Computed values

* CaCd5P4 (space group P-3m1): hybrid DFT (HSE06) E_form -0.35 eV/atom
* SrCaCu (space group C2/m): DFT (r2SCAN) E_form -0.02 eV/atom
* Cu4Mg4NiO9 (space group C2/m): hybrid DFT (HSE06) E_form -1.68 eV/atom
* MgHf2 (space group R-3m): PET-MAD-S 1.6 (machine-learned potential) E_form 0.07 eV/atom
* MoZnAl2 (space group I4/mmm): hybrid DFT (HSE06) (remark: doubtful: it includes the strain energy of another functional's geometry) E_form -0.31 eV/atom
* ordered PdSn0.5Si0.5 (space group P2_1/m): DFT (r2SCAN) E_form -0.48 eV/atom
* CoSF (space group P2/m): DFT (r2SCAN) E_form -1.22 eV/atom
* Zr3Nb2TaGe4 (space group P2/m): LAK (remark: doubtful: it includes the strain energy of another functional's geometry) E_form -0.64 eV/atom
* Li2InCl3 (space group Immm): BEEF-vdW E_form -1.63 eV/atom
* KLi3Th2Se6 (space group C2/m): r²SCAN+rVV10 E_form -1.68 eV/atom
* RbB18N18(N3) (space group Pm): r²SCAN+rVV10 E_form -1.27 eV/atom
* SrNdScGeO6 (space group Pc): DFT (r2SCAN) E_form -3.15 eV/atom
* pyrophanite (manganese titanate) (space group R-3): DFT (PBEsol) E_form -2.45 eV/atom; vs experiment: formation enthalpy -1355.6 kJ/mol, or -2.81 eV/atom (298 K)
* Hf6ON (space group R-3): DFT (r2SCAN) E_form -1.25 eV/atom
* Cu2PtSn (space group Pmmn): DFT (r2SCAN) E_form -0.19 eV/atom
* Cu2SnS3 (dicopper tin trisulfide) (space group Cc): r²SCAN+rVV10 E_form -0.43 eV/atom; vs experiment: formation enthalpy -264 kJ/mol (from its formation enthalpy from sulphides)
* KSr7Ir4Ta4O24 (space group P-4): DFT (r2SCAN) E_form -2.61 eV/atom
* zinc-blende GaAs (space group F-43m): r²SCAN+rVV10 E_form -0.44 eV/atom; vs experiment: formation enthalpy -71 kJ/mol, or -0.368 eV/atom (298 K)
* HfSc5Ru8In2 (space group P2/m): r²SCAN+SOC (remark: doubtful: it includes the strain energy of another functional's geometry) E_form -0.52 eV/atom
* Sc2Au2Zn3 (space group C2/m): DFT (r2SCAN) E_form -0.57 eV/atom
* Cs2CrCl4 (cesium tetrachlorochromate(II)) (space group I4/mmm): r²SCAN+rVV10 E_form -2.02 eV/atom
* NaPtBr5 (space group C2/c): r²SCAN+rVV10 E_form -0.70 eV/atom
* TaMo2Se4S2 (space group R3m): r²SCAN+rVV10 E_form -0.91 eV/atom
* Rb2SmTbO4 (space group P2/m): DFT (r2SCAN) E_form -2.90 eV/atom
* Zr2Ni2Sn (space group P4/mbm): DFT (r2SCAN) E_form -0.59 eV/atom
* WIr (space group P4/mmm): PET-OMat-S (machine-learned potential) E_form -0.28 eV/atom
* Sc2TeS2 (space group Immm): HSE06+D3 E_form -1.92 eV/atom
* CeIrSb (space group Pnma): DFT (PBEsol) E_form -0.84 eV/atom
* Ca2AgGa2 (space group C2/m): DFT (r2SCAN) E_form -0.46 eV/atom
* Y5NiTe4 (space group I4/m): MACE-MPA-0 (machine-learned potential) E_form -1.17 eV/atom
* MoNiAl2 (space group P4mm): MS-B86bl (remark: doubtful: it includes the strain energy of another functional's geometry) E_form -0.16 eV/atom
* HgF (mercurous fluoride) (space group P6_3mc): HSE06+D3(BJ) (remark: doubtful: it includes the strain energy of another functional's geometry) E_form -0.86 eV/atom; vs experiment: Hg2F2 (I4/mmm): formation enthalpy -485 kJ/mol (298 K)